Computed values

Within DFT (PBEsol), O3-CoNaO2 is found to have an orientation-averaged linear thermal expansion coefficient αL(300 K) of 10.11 ×10⁻⁶ K⁻¹, a thermodynamic Grüneisen parameter γth at 300 K of 1.364, a heat capacity at 300 K under constant pressure of 75.48 J/(mol K) and a standard entropy at 298.15 K of 60.24 J/(mol K). As measured, it has a linear thermal expansion coefficient of 9.8 10⁻⁶/K (O3-type layered, powder, in the basal plane, 300 K, temperature-dependent synchrotron XRD).

Within PET-OMAD-S (machine-learned potential), wurtzite BeO (P63mc) (at 3 GPa) is found to have a minimum optical phonon frequency ω_min at the Γ point (imaginary modes negative) of 300.8 cm-1, an orientation-averaged linear thermal expansion coefficient αL(300 K) of 4.663 ×10⁻⁶ K⁻¹, an in-plane (⊥ c) coefficient of linear thermal expansion at 300 K of 5.648 ×10⁻⁶ K⁻¹, a linear thermal expansion coefficient parallel to the c axis at 300 K of 2.692 ×10⁻⁶ K⁻¹, a thermodynamic Grüneisen parameter γth at 300 K of 0.983 and a heat capacity at 300 K under constant pressure of 26.02 J/(mol K). Experimentally, BeO (P63mc) at ambient pressure has a linear thermal expansion coefficient of 8.2 10⁻⁶/K (in the basal plane, 293 to 793 K, X-ray powder diffraction), a linear thermal expansion coefficient of 7.8 10⁻⁶/K (along c, 301 to 1022 K), a Grüneisen parameter of 1.19 (298 K) and a heat capacity of 25.76 J/(mol K) (300 K). Experimentally, BeO (wurtzite, P63mc) at ambient pressure has a linear thermal expansion coefficient of 7.5 10⁻⁶/K (ceramic).

Within DFT (PBEsol), zinc-blende GaP (F-43m) is found to have an orientation-averaged linear thermal expansion coefficient αL(300 K) of 4.907 ×10⁻⁶ K⁻¹, a thermodynamic Grüneisen parameter γth at 300 K of 0.693, a heat capacity at 300 K under constant pressure of 43.76 J/(mol K) and a standard entropy at 298.15 K of 52.60 J/(mol K). Experiment gives GaP (F-43m) a linear thermal expansion coefficient of 4.65 10⁻⁶/K (cubic), a Grüneisen parameter of 0.76 (high-temperature value, thermal expansion), a heat capacity of 43.2 J/(mol K) (300 K) and a standard entropy of 12.5 cal/(mol K) (298 K).

Bi2Ge2PoTe4 (R3m, rhombohedral) was studied in r²SCAN+D4, harmonic, at constant volume, where its harmonic heat capacity CV at 298 K (r2SCAN) equals 221.4 J/(mol K).

Within PET-MAD, by thermodynamic integration, ScTiRh5P2 (P4/mmm) is found to have a m.p. (universal ML force field) of 1215 K, a heat of fusion by a universal potential of 155.7 kJ/mol and a relative volume change upon melting from a universal machine-learning interatomic potential of 3.6 %.

Within PET-OMat, quasi-harmonic to first order, at constant pressure (on a structure that the potential relaxed and DFT didn't), BrPrTe (P4/nmm, tetragonal) is found to have a heat capacity at constant pressure at 300 K by a learned potential of 75.6 J/(mol K).

NbC (R-3m) was studied in PBEsol with the coupling to phonons, where its γ equals 5.10 mJ/(mol K²). Experimentally, NbC (Fm-3m) has a Sommerfeld coefficient of 3 mJ/(mol K²) (from the normal state's heat capacity, on a pressed powder).

Co4HfScSi4 (Cmmm, orthorhombic) was studied in DFT (PBEsol), where its orientation-averaged linear thermal expansion coefficient αL(300 K) equals 7.700 ×10⁻⁶ K⁻¹, its thermodynamic Grüneisen parameter γth at 300 K equals 1.601, its heat capacity at 300 K under constant pressure equals 217.5 J/(mol K) and its standard entropy at 298.15 K equals 229.9 J/(mol K).